## NaCa2Si3O8(OH) in P-1, Al on Si's site, site 2i at 0.15 0.55 0.78
r2SCAN with HSE06 band edges results
zero-phonon line for electron capture in charge state 0: 5.67 eV
relaxation energy for electron capture in charge state 0: 2.68 eV
average phonon energy for electron capture in charge state 0: 56 meV
lower limit of the Huang-Rhys parameter for electron capture at q = 0: 47.6
classical barrier for nonradiative electron capture in the 0 charge state: 0.83 eV
photoluminescence peak energy for radiative recombination of a conduction-band electron with the defect in charge state 0: 2.99 eV

## CuV₅O₁₂ in C2
PBEsol+U results
C11: 125 GPa
C12: 56.5 GPa
C13: 48.3 GPa
C22: 98.5 GPa
C23: 44.9 GPa
C33: 103 GPa

## AuV₂S₄ in Imm2
r2SCAN shifted to the HSE06 gap results
calculated offset of the absorption onset above the band gap: 0.45 eV
E_onset (direct absorption, α = 10/μm): 1.35 eV
direct absorption coefficient at 589 nm: 19 per μm
ideal solar cell efficiency for a 0.5 μm thick absorber with direct absorption only: 17.7 %

## SnGe5C2 in R3m, +0.75% biaxial strain in the (0001) plane
r2SCAN results
minimum optical phonon frequency ω_min at the Γ point (imaginary modes negative): 52.80 1/cm

## K₂BaMo₂O₈ in R3̄m, holes
r2SCAN+SOC results
remark: The holes are so heavy that they may hop rather than move in bands, which the calculation assumes
thermopower S with 1e+18 carriers/cm³ at 600 K: 816 μV K⁻¹
thermopower S with 1e+19 carriers/cm³ at 600 K: 618 μV K⁻¹
thermopower S with 1e+20 carriers/cm³ at 600 K: 420 μV K⁻¹
thermopower S with 1e+21 carriers/cm³ at 600 K: 228 μV K⁻¹

## CuSeO3 in P21/c
HSE06 results
calculated E_gap: 3.64 eV
observed: CuSeO3 (phase not stated): band gap 3.9 eV

## (001) Ru₅PdGa₆ surface in Immm, film 6.4 angstroms in thickness
PBEsol results
remark: doubtful
average DOS within approximately ±0.2 eV of the Fermi level: 1.076 states/eV per atom

## HfPtS₄ in P3̄m1
MN12-SX results
calculated E_gap: 1.50 eV

## Ti₃VAl₂ in Cmmm
r2SCAN results
C44: 97.4 GPa
C55: 100 GPa
C66: 15.1 GPa

## La8SiBi5 in I-4, neutral Bi vacancy (site 1 of 2), 28-atom cell, from the pure elements
PBEsol results
defect formation energy: 3.26 eV

## BaB4O7 in Pmn21
r2SCAN results
electron–LO-phonon coupling constant αe: 4.04
conduction-band polaron binding energy: 364 meV
electron-polaron mass m_pol: 6.2 m0
hole Fröhlich coupling constant: 7.62
average LO phonon energy: 85 meV

## YRuZnSi2 in I-4m2
PBEsol results
minimum optical phonon frequency ω_min at the Γ point (imaginary modes negative): 142.0 1/cm
e-ph resistivity at 300 K (I ∥ ab): 65.79 micro-ohm cm
phonon-limited electrical resistivity ρc at 300 K: 46.77 micro-ohm cm
electron-phonon coupling constant λ: 0.608
electron mean free path at 300 K: 2.681 nm

## tetragonal strontium titanate in I4/mcm, interstitial Ge (Geᵢ) diffusion, q=+4
r2SCAN results
migration barrier for 3D percolation: 0.86 eV

## Ag₂HgSiO₄ in Fmm2
r2SCAN results
mean atomic volume: 14.4 Å³/atom

## Rh4Ir2Pt3 in C2/m
r2SCAN results
C44: 178 GPa
C55: 163 GPa
C66: 174 GPa
C15: 3.5 GPa
C25: -1.0 GPa
C35: 3.0 GPa

## NbV3Au4Al4 in C2/m
PBEsol results
remark: not the ground state
average DOS within approximately ±0.4 eV of the Fermi level: 0.883 states/eV per atom
spin polarisation near the Fermi level: 21.48 %
highest phonon frequency at q = 0 for the cell used in the calculation: 339.7 1/cm
maximum atom-resolved spin moment: 1.604 Bohr magnetons
formation energy referenced to the P63/mmc phases of NbAuAl and VAuAl: -2.098 meV/atom

## TaRuCoGa in P4/nmm
SOGGA results
remark: doubtful: it includes the strain energy of another functional's geometry
relative energy vs. F4̄3m ordering: -62.90 meV/atom

## AgInTe2 in I-42d
r2SCAN results
bulk elastic modulus: 42 GPa
observed: bulk modulus 34.01 GPa (powder)

## ScSi₂TaO₈ in I4̄
PBEsol results
static εr: 16.6

## TiNb₄Mo in P3̄m1
r2SCAN results
absorptive part of the interband relative permittivity at 3 eV: 18
absorptive part of the interband relative permittivity at 5 eV: 17

## La2InS4Cl in C2/m
r2SCAN results
hole conductivity effective mass (directional harmonic mean): 0.575 m0
highest phonon frequency at q = 0 for the cell used in the calculation: 291.2 1/cm

## CsInPu2Cl8 in P2/m
r2SCAN+U results
principal component of the electric field gradient at the cesium site: -6.31 ×10²¹ V/m²
EFG asymmetry parameter η at the Cs site: 0.46
size of the Cs NMR quadrupolar coupling CQ: 0.523 MHz
highest NQR transition frequency for Cs: 0.110 MHz
principal component of the electric field gradient at the indium site: 4.18 ×10²¹ V/m²
EFG asymmetry parameter η at the In site: 0.98

## NiIrPt₆ in I4/mmm
r2SCAN results
net magnetic moment μ: 0.28 Bohr magnetons per atom

## P4/nmm LaSF(001) grown on Pnma LaYO₃(100)
r2SCAN+rVV10 results
W_sep: 1.41 J/m^2
shortest interfacial contact distance: 2.14 Å
interfacial dipole: 1.07 eV

## silver bismuth selenide (AgBiSe₂) in P3̄m1
r2SCAN+rVV10 results
Se 4p-band center vs. VBM (occupied states): -2.81 eV

## Bi2Se3 in C2/m, Mg on Bi's site, site 4i at 0.23 0 0.7
r2SCAN+rVV10 with HSE06 band edges results
(+/−) thermodynamic transition level above the valence band edge: 0.56 eV
(+/−) thermodynamic transition level below the conduction band edge: 0.28 eV

## ScGe₂SbTe₅ in P3m1, +2% equibiaxial strain in (0001)
HSE06 results
calculated minimum direct band gap: 0.689 eV

## Ag₂InAlO₄ in P3̄m1
a model fitted to full electron-phonon transport (PBEsol, on bands fitted to HSE06's) results
peak directionally averaged thermoelectric power factor for holes, predicted by a model fit to full matrix elements: 33 μW/(cm K²)

## MgTi₂Mo in P4/mmm
r2SCAN results
ρλ along the worst axis: 17.4 ×10⁻¹⁶ Ω m²

## Ni₁₄RuCu in Amm2
r2SCAN results
minimum Ni–Ni interatomic distance: 2.46 Å
distance between the nearest nickel and copper atoms: 2.47 Å
distance between the nearest nickel and ruthenium atoms: 2.48 Å

## V6RhCo in Pm-3
r2SCAN results
ρ: 7.548 g cm⁻³
mean nearest-neighbour distance: 2.382 Å
cell length a: 4.685 Å
average distance from the Co site to its 12 nearest neighbors: 2.610 Å

## NbV2Si in Cmcm
r2SCAN results
average volume of niobium atoms by Bader partitioning: 16.5 Å3
average volume of vanadium atoms by Bader partitioning: 12.3 Å3
average volume of silicon atoms by Bader partitioning: 17.4 Å3